What is the electron affinity of radon (Rn)? It is zero or negative, since the atom doesn't bind an extra electron.

The element thorium (Th) has an electron affinity of 59 kJ/mol.